Computed values

formula  symmetry  case  theory  volume [Å³ per atom]  measured
ScGaAlN3  I4mm  at 10 GPa  LDA  9.2  -
Ca2Pt4AgSb3  P-4m2  -  PBEsol  21.5  -
TiFe4Si2  P4_2/mnm  -  r2SCAN  12.7  -
ordered Cu3VS2Te0.5Se1.5  Cm  -0.5% biaxial strain in the (001) plane  PBEsol  20.3  -
PtCu3  Pm-3m  -  HSE06  12.8  -
SrCF  C2/m  -4.5% biaxial strain in the (001) plane  PBEsol  16.5  -
CaZnGe2  P-3m1  -  r2SCAN  21.8  -
K2USn2S6  C2/m  -  r2SCAN+rVV10  28.2  -
Ba2SnTe3  C2/c  +1.5% biaxial strain in the (001) plane  MACE-MPA-0 (machine-learned potential)  42.2  -
Ca2YC6  I4/mmm  -  PBEsol  14.4  -
MgHfF6  R-3  -  r2SCAN  15.0  -
MoRuIrO6  P3m1  -2.4% biaxial strain in the (0001) plane  PBEsol  9.4  -
CuPS3  P4_2/mnm  at 6 GPa  HSE06  18.4  -
Sn2AsSe  R-3m  -  SCAN+rVV10  25.0  -
Sr6YRh(BO3)6  R-3  -  r2SCAN  12.3  -
Zr4CoCuAs2  Pm  -  r2SCAN  17.9  -
Ag2CuF4  Cmmm  -  r2SCAN+U  16.0  -
NbO  Pm-3m  +1% uniaxial strain along [111]  WC  12.4  unstrained NbO (Pm-3m): volume 12.44 Å³/atom (diffraction)
Sc6Ru4FeCo  P4/mmm  +3% uniaxial strain along [100]  PBEsol  15.8  -
AuAl  P2_1/m  +1% uniaxial strain along [001]  r2SCAN  17.1  -
LaZnGa2Al  I-4m2  -  r2SCAN  19.9  -
YV2Ge2  I4/mmm  -  rSCAN  17.3  -
K2ReI2Cl4  I4/mmm  -  r2SCAN+rVV10  30.6  -
Sr2IrH5  I4mm  -  N12-SX  13.9  -